Within r²SCAN+U, rubidium manganese trichloride (Imma, orthorhombic) is found to have an enthalpy of formation of -1.88 eV atom⁻¹. When RbMnCl3 (hexagonal, hexagonal BaTiO3 type, P63/mmc) is measured, the formation enthalpy is -224.7 kcal/mol (298 K, solution calorimetry). tin(II) telluride (Pm-3m, cubic) was studied in DFT-r2SCAN, where its solar absorption efficiency of a flat surface equals 39 %, its negative of the ratio of the real to the imaginary part of the permittivity at 633 nm equals 0.00, its reflectance at 633 nm equals 47 % and its light transmittance τv of a layer of thickness 10 nm under daylight illumination equals 14 %. Within vdW-DF-cx, thallium monotelluride (R3m, rhombohedral) is found to have a calculated difference between the minimum direct gap and the fundamental band gap of the freestanding monolayer of 0.08 eV, an ionisation energy of a free-standing layer of 5.52 eV, a vacuum level difference across the freestanding monolayer of 0.00 eV, a calculated Eg(monolayer) − Eg(bulk) of 0.74 eV and a total magnetic moment per area of an isolated single layer of 0 μB per nm². ThMnB4 (Cmmm) was studied in DFT-r2SCAN, where its maximum local magnetic moment equals 2.49 μB, its μ_0M_s equals 0.00 T, its abs((N_↑ − N_↓)/(N_↑ + N_↓)) at EF equals 0.0 % and its ferromagnetic stabilization energy relative to the lowest competing magnetic order equals -5 meV per magnetic atom. Within r²SCAN, from the Fermi surface, Mo2MnB2 (P4/mbm, tetragonal) is found to have a mean plasma energy ħω_p of 3.23 eV. Within optB86b-vdW, Cd5Se4I2 (Pm, monoclinic) is found to have a magnetic moment per atom of 0.00 μ_B/atom. Within DFT-PBE, Rb3HfAsS2 (Cm) is found to have a D_calc of 3.97 g/cm^3, a signed distance to the hull of all other phases (positive above) of 53 meV atom⁻¹ and an atomisation energy per atom of 3.54 eV atom⁻¹. Within DFT-PBE, TmZrPd4Sn2 (P4/mmm) is found to have a G of 23 GPa and a Young's modulus (Y) of 64 GPa. Within DFT-HSE06, CsSmO2 (P63/mmc, hexagonal) (remark: 4f levels left out) is found to have a calculated min. direct gap of 4.32 eV. Within DFT-r2SCAN, Tl2MgSnS4 (I-42m, tetragonal) is found to have an enthalpy of formation of -0.78 eV atom⁻¹. CsCoO2 (I-42d) was studied in r²SCAN linear response, Monte Carlo, where its AFM transition temperature T_N from linear-response Jij equals 540 K. Experiment gives CsCoO2 (Cmce) a Néel temperature of 423.7 K (by muon-spin relaxation). The (10-10) surface of wurtzite ZnO (P63mc) (5.6 Å film) was studied in HSE06@PBE, where its surface IP equals 7.37 eV. As measured, it has a surface ionisation energy of 8 eV ((10-10) face). Within DFT-HSE06, hexagonal potassium lanthanum fluoride (P-6, hexagonal) is found to have a calculated min. direct gap of 9.29 eV. Ba2NiH6 (Cmce) was studied in DFT-r2SCAN, where its magnetic moment per atom equals 0.00 μ_B/atom. LiBe2GaS4 (I-4, tetragonal) was studied in DFT-r2SCAN, where its static εr equals 7.6. InSe, doped with 10^18.31 cm⁻³ Cd, grown at 620 °C with anion share 1 was studied in VASP (PBEsol), where its log10 of the p-type carrier density in 1/cm³ equals 17.79, its log10 of the compensating charge concentration in cm⁻³ equals 18.14 and its dopant chemical potential relative to saturation equals 0.145 eV. Within r²SCAN+U, CsFeMo2O8 (P-3m1, trigonal) is found to have an enthalpy of formation of -1.99 eV atom⁻¹. A (0001) film of Ag (about 14 Å thick, with Rh for the outermost Ag) was studied in DFT-PBE, where its calculated band-gap energy equals 0.00 eV. Within a learned potential, at 300 K with vibrations, on a structure that the potential relaxed and DFT didn't, MgIr2 (P63/mmc, hexagonal) is found to have a V(300 K) from an ML potential including phonons of 16.13 Å³/atom. In the lab, it shows a volume of 16.17 Å³/atom (diffraction). Within r²SCAN+rVV10, NaSbSe2 (P4122) is found to have a calculated band-gap energy of 0.72 eV. Experiment gives NaSbSe2 (Fm-3m) a band gap of 1.3 eV (298 K, approximate). Er3Au3Sb4 (I-43d, cubic) was studied in DD-r²SCANH (remark: 4f levels left out), where its Eg^dir − Eg (DD-r2SCANH) equals 0.15 eV. Within a model fitted to full electron-phonon transport (PBEsol, on bands fitted to HSE06's), rubidium indium diselenide (I4/mcm, tetragonal) (carriers: electrons) is found to have a maximum n-type power factor (direction-averaged, from a model fitted to full matrix elements) of 3.8 μW/(cm K²). ZnTiN2 (P63mc) was studied in DFT-r2SCAN, where its D_calc equals 5.53 g/cm^3, its signed distance to the hull of all other phases (positive above) equals 52 meV atom⁻¹ and its atomisation energy per atom equals 4.95 eV atom⁻¹. ZrSi2N3 (P-3m1) was studied in DFT (LDA) (remark: doubtful: it includes the strain energy of another functional's geometry), where its enthalpy of formation equals -1.00 eV atom⁻¹. Within r²SCAN+U+rVV10, ZnMoCl4 (C2/m) is found to have a D_calc of 3.22 g/cm^3. MgCd2O3 (P-3m1, trigonal) ((0001) in-plane biaxial strain of +1%) was studied in DFT-PBE, where its lowest optical phonon frequency at Γ (imaginary shown as negative) equals 87.98 cm⁻¹. Na2ZrGeSe4 (P2/m, monoclinic) was studied in a learned potential, which relaxed it where DFT didn't, where its volume from machine-learning force field relaxation without DFT refinement equals 22.99 Å³/atom, its MLIP formation energy of the MLIP-relaxed structure equals -1.179 eV atom⁻¹ and its ML-potential energy above competing phases at the potential's own optimised structure equals 22 meV atom⁻¹. GaAlN2 (R-3m, rhombohedral) was studied in DFT-PBEsol, where its bulk modulus equals 248 GPa. Within DFT-PBEsol, Sr2ZnN2 (I4/mmm, tetragonal) is found to have a D_calc of 4.794 g/cm^3, a mean nearest-neighbour distance of 2.102 angstrom, a lattice parameter along the a axis of 3.826 angstrom, a unit cell dimension c of 12.71 angstrom and an average distance from the Sr site to its 5 nearest neighbors of 2.673 angstrom. When it is measured, a = 3.857, c = 12.935 Å (diffraction). Bi2IBr (C2/m, monoclinic) was studied in r²SCAN+D4, where its D_calc equals 6.82 g/cm^3 and its signed distance to the hull of all other phases (positive above) equals 11 meV atom⁻¹. Within DFT-PBEsol, Cu3Au-type ScPt3 is found to have a lowest optical phonon frequency at Γ (imaginary shown as negative) of 126.0 cm⁻¹, a dimensionless electron–phonon coupling λel-ph of 0.292 and an electron mean free path (EMFP) at 300 K of 9.187 nm. water (I41md, tetragonal) was studied in r²SCAN+rVV10, where its enthalpy of formation equals -1.06 eV atom⁻¹. In the lab, H2O (ice, P63/mmc) shows a formation enthalpy of -292.72 kJ/mol, or -1.0113 eV/atom (298 K).